DFT results

Within r²SCAN, Mn2GeTe4 olivine is found to have a formation enthalpy of -0.34 eV/atom.
Within HSE06, trigonal Al2InN3 [P3m1] is found to have a formation enthalpy of -0.87 eV/atom.
Within r²SCAN, orthorhombic HfEuO3 [Imma] is found to have a formation enthalpy of -3.61 eV/atom.
Within r²SCAN, NiAlP [F-43m] is found to have a formation enthalpy of -0.56 eV/atom.
cubic InPd2Mg [Fm-3m] was studied in LAK, where its formation enthalpy equals -0.62 eV/atom.
tetragonal AlPO4 [I41] was studied in r²SCAN, where its formation enthalpy equals -2.58 eV/atom. Measurements on AlPO4 (phase not stated) find a formation enthalpy of -1733.8 kJ/mol (single crystal, 298 K).
Within r²SCAN, tetragonal Al4Cu2Fe [I4/mmm] is found to have a formation enthalpy of -0.21 eV/atom.
Within AM05, monoclinic AgSb3S6 [C2/m] (remark: doubtful: it includes the strain energy of another functional's geometry) is found to have a formation enthalpy of -0.10 eV/atom.
tetragonal ZnPd3Ca2Si4 [P-4m2] was studied in r²SCAN, where its formation enthalpy equals -0.66 eV/atom.
Within r2SCAN+SOC, hexagonal NbTaB4 [P6/mmm] (superlattice period 1 + 1) is found to have a formation enthalpy of -0.72 eV/atom.
Within r2SCAN+rVV10, C14H11IN2S [P-1] is found to have a formation enthalpy of 0.04 eV/atom.
Within r²SCAN, triclinic TaMgLaCaO6 [P-1] is found to have a formation enthalpy of -3.40 eV/atom.
Within r2SCAN0, BaB6 [Pm-3m] is found to have a formation enthalpy of -0.52 eV/atom. In experiments on it, the formation enthalpy is -79.6 kcal/mol (298 K).
monoclinic CoNa2O3 [C2/m] was studied in r2SCAN+U, where its formation enthalpy equals -1.40 eV/atom.
Within r²SCAN, orthorhombic Mg2Ca10Ba [Fmmm] is found to have a formation enthalpy of 0.04 eV/atom.
coesite (SiO2) was studied in PBEsol, where its formation enthalpy equals -2.83 eV/atom. Experiment gives it a formation enthalpy of -907.7 kJ/mol (298.15 K, lead borate solution calorimetry against quartz).
triclinic Tl2GeSe3 [P-1] was studied in r²SCAN, where its formation enthalpy equals -0.45 eV/atom.
cubic AlCu7 [Fm-3m] was studied in SG4, where its formation enthalpy equals -0.09 eV/atom.
Within r2SCAN+U, trigonal FeNiAgF6 [P-31c] is found to have a formation enthalpy of -2.18 eV/atom.
Within r²SCAN, monoclinic ZrCdNa2S4 [P2/m] is found to have a formation enthalpy of -1.45 eV/atom.
Within MACE-MPA-0 (machine-learned potential), hexagonal Ta3C2S [P63/mmc] is found to have a formation enthalpy of -0.71 eV/atom.
Within r²SCAN, cubic Ni6Ce6P17 [I-43m] is found to have a formation enthalpy of -0.99 eV/atom.
SrCaAu2Zn2 [P-3m1] was studied in BEEF-vdW, where its formation enthalpy equals -0.60 eV/atom.
A disordered solid solution of YxSr1−xGe (x = 0.5) [Cmcm] was studied in r²SCAN, where its formation enthalpy equals -0.77 eV/atom.
Within r2SCAN+rVV10, triclinic C9H8Cl3NO2 [P-1] is found to have a formation enthalpy of -0.30 eV/atom.
cubic SnIrTi6 [Pm-3] was studied in r²SCAN, where its formation enthalpy equals -0.44 eV/atom.
Within r²SCAN, tetragonal GaIr2Fe2Mn3 [P-4m2] is found to have a formation enthalpy of -0.29 eV/atom.
Within r²SCAN, HoNi4Cd [F-43m] is found to have a formation enthalpy of -0.35 eV/atom.
Within r2SCAN+U, monoclinic ScMnF7 [P21] is found to have a formation enthalpy of -3.27 eV/atom.
trigonal ZrSn2S4Te2 [P-3m1] was studied in rev-vdW-DF2, where its formation enthalpy equals -0.70 eV/atom.
orthorhombic Cu5Pd6Nb [Cmmm] was studied in r²SCAN, where its formation enthalpy equals -0.22 eV/atom.
Heusler InPt2Sc was studied in r2SCAN+rVV10, where its formation enthalpy equals -1.01 eV/atom.